Calculated properties

| Formula | Symmetry | Case | experimental value | Functional | Remark | Result |
|---|---|---|---|---|---|---|
| BaLaTe2 | R-3m | - | - | r²SCAN | - | lattice constant a 4.728 Å; lattice constant c 23.77 Å; density 5.753 g/cm³; mean distance to the nearest neighbour 3.329 Å |
| SrMgZn$_{2}$Ga | Imm2, no. 44 | - | - | HSE06 | doubtful: it includes the strain energy of another functional's geometry | formation energy -0.2 eV per atom |
| Mg$_{14}$NiZn | Amm2, no. 38 | - | - | r²SCAN | - | permittivity at 633 nm (ε1) -33; permittivity at 633 nm (ε2) 18 |
| Mn$_{2}$B$_{2}$C$_{10}$O$_{11}$Br$_{2}$ | C2/c, no. 15 | - | - | r2SCAN+rVV10 | - | energy above hull 537 meV/atom; cohesive energy 5.64 eV/atom; density 2.31 g/cm³ |
| ordered WS$_{0.5}$Te$_{1.5}$ | Pm, no. 6 | free-standing 2D crystal, 2-layer slab | - | r2SCAN+D3(BJ) | doubtful | work function 4.4 eV |
| Ni$_{3}$SnSe$_{2}$S$_{2}$ | C2, no. 5 | - | - | r²SCAN | - | states at Fermi level with spin-orbit coupling 0.35 per eV per atom |
| calcium magnesium pyrophosphate | P$\bar{1}$, no. 2 | free holes | - | HSE06 with spin–orbit coupling | The holes are so heavy that they may hop rather than move in bands, which the calculation assumes | Seebeck coefficient at 900 K (doping 1e+18 per cm³) 789 μV/K; Seebeck coefficient at 900 K (doping 1e+19 per cm³) 591 μV/K; Seebeck coefficient at 900 K (doping 1e+20 per cm³) 392 μV/K; Seebeck coefficient at 900 K (doping 1e+21 per cm³) 188 μV/K |
| barium manganese arsenide | I4/mmm, no. 139 | - | - | r²SCAN | - | density 5.64 g/cm³; energy above competing phases -183 meV/atom; cohesive energy 3.84 eV/atom |
| cubic Nb$_{3}$Au(111) grown on tetragonal SrS$_{2}$(100) | - | - | - | r2SCAN+rVV10 | - | shortest distance across 2.39 Å; interface dipole 0.496 eV |
| magnesium indium sulfide | Fd$\bar{3}$m, no. 227 | - | - | Boltzmann equation in r2SCAN+rVV10 | - | share of the lattice thermal conductivity that is tunnelling between modes at 300 K by the Boltzmann equation in r2SCAN 5.92 %; ratio of the best direction's lattice thermal conductivity to the worst's at 300 K by the Boltzmann equation in r2SCAN 1.00; lattice thermal conductivity in its worst direction at 300 K by the Boltzmann equation in r2SCAN 7.03 W/(m K); mean width of the phonons, as a share of their frequency, in r2SCAN with dispersion forces at 300 K 2.0 %; mean lattice thermal conductivity at 300 K by the Boltzmann equation in r2SCAN 7.03 W/(m K) |
| CaAuSb | P6$_{3}$mc, no. 186 | -1.2% [1$\bar{1}$00] uniaxial strain | - | r²SCAN | - | mean transverse strain 0.473 % |
| La5CoIn2 | Pbam | - | - | r²SCAN | - | computed band gap 0.0 eV |
| CdAlPS | R3m, no. 160 | - | - | r²SCAN | - | formation energy -0.8 eV per atom |
| BaY$_{2}$Te$_{4}$ | Pnma, no. 62 | Zr$_{\mathrm{Y}}$, multiplicity 4, Wyckoff letter c, fractional position 0.08, 0.25, 0.9 | - | r2SCAN+rVV10 with HSE06 band edges | further charges may be stable | emission width at 300 K (hole capture at charge 0) 0.23 eV |
| LiCuCoF6 | P42nm | - | - | r2SCAN+U | - | electron mass (in the ab plane) 6.2 m_e |
| Mn2Fe3Zn | P4/mmm | - | - | r²SCAN | - | magnetic moment 0.4 μB per atom |
| polar orthorhombic hafnium dioxide | - | O vacancy migration, charge state +2 | - | RPA+ on r2SCAN's orbitals | not checked against measurements | migration barrier (one hop, over the second shortest distance, 2.54 Å) 0.53 eV |
| CdSn$_{3}$Nb$_{2}$O$_{9}$ | Cm, no. 8 | - | - | r²SCAN | - | volume 15 Å³ per atom |
| ordered Ge$_{0.1}$Sn$_{0.9}$ | R3m, no. 160 | - | - | r²SCAN | without LO-TO splitting | highest zone-center phonon 216 cm⁻¹ |
| ordered Mg$_{0.75}$Hg$_{0.25}$Se | P$\bar{4}$3m, no. 215 | Li$_{\mathrm{Hg}}$ | - | r2SCAN+rVV10 with HSE06 band edges | further charges may be stable | zero phonon line (electron capture at charge 0) 1.70 eV; relaxation energy (electron capture at charge 0) 0.66 eV; mean phonon energy (electron capture at charge 0) 26 meV; lower bound on the Huang Rhys factor (electron capture at charge 0) 25.8; classical barrier to nonradiative capture (electron capture at charge 0) 0.41 eV; emission peak if radiative (electron capture at charge 0) 1.04 eV |
| tetragonal double perovskite Sr$_{2}$GaSbO$_{6}$ | - | N$_{\mathrm{O}}$, Wyckoff 4e, x = 0, y = 0, z = 0.25 | - | HSE06 | - | transition level above valence band (+1/0) 1.23 eV; transition level below conduction band (+1/0) 2.01 eV; transition level above valence band (0/-1) 2.14 eV; transition level below conduction band (0/-1) 1.09 eV |
| RbCeCuSe$_{3}$ | Cmcm, no. 63 | - | - | r2SCAN+rVV10 | - | electron mass (along a) 17 m_e |
| Pr$_{5}$Rh$_{4}$Sn$_{10}$ | P4/mbm, no. 127 | - | - | r²SCAN | - | electrons per atom (filled shells, Pr 5d) 2.2; band centre from the Fermi level (filled shells, Pr 5d) -2.14 eV; electrons per atom (filled shells, Rh 4d) 8.5; band centre from the Fermi level (filled shells, Rh 4d) -2.44 eV; electrons per atom (filled shells, Sn 5s) 1.4; band centre from the Fermi level (filled shells, Sn 5s) -7.49 eV |
| two-layer pseudowollastonite (CaSiO3) | C2/c | Cl on O's site, site 8f at 0.23 0.4 0.39 | - | HSE06 | - | transition level above valence band (+1/-1) 4.69 eV; transition level below conduction band (+1/-1) 1.85 eV |
| Ca$_{2}$Pd$_{3}$ | Immm, no. 71 | - | - | r²SCAN | - | electrons per atom (filled shells, Pd 4d) 9.6; band centre from the Fermi level (filled shells, Pd 4d) -2.73 eV |
| ilmenite-type magnesium metastannate | - | - | - | r²SCAN | - | electron effective mass 0.33 electron masses |
| C$_{10}$H$_{28}$Co$_{2}$N$_{2}$O$_{18}$ | P$\bar{1}$, no. 2 | - | - | r2SCAN+U+rVV10 | - | shear modulus 15.0 GPa; Young's modulus 38.3 GPa; Poisson ratio 0.28; density 2.04 g/cm³; hydrostatic bulk modulus 25.8 GPa; universal anisotropy index 1.4 |
| La$_{2}$NiPtP$_{2}$ | P$\bar{6}$m2, no. 187 | - | - | r²SCAN | - | resistivity at 300 K (a) 32 μΩ cm; resistivity at 300 K (c) 110 μΩ cm |
| 1T-HfSe2 | P-3m1 | +4.5% uniaxial strain along [1-100] | unstrained HfSe2 (1T, P-3m1): smallest direct gap = 2.02 eV (reflectivity) | r2SCAN+D3(BJ) | - | computed smallest direct gap 1.440 eV |
| Mn$_{2}$RhB$_{2}$ | Cmmm, no. 65 | - | - | MGGAC | - | magnetic moment 1.4 μB per atom |
| SrCa$_{2}$SbN | P4/mmm, no. 123 | at T = 300 K | - | r²SCAN | - | lattice thermal conductivity within one 100 nm grain (a) 3.7 W/(m K); lattice thermal conductivity within one 100 nm grain (b) 3.7 W/(m K); lattice thermal conductivity within one 100 nm grain (c) 2.8 W/(m K) |
| CoPt4Ni | P4/mmm | - | - | HSE06 | - | formation energy -0.4 eV per atom |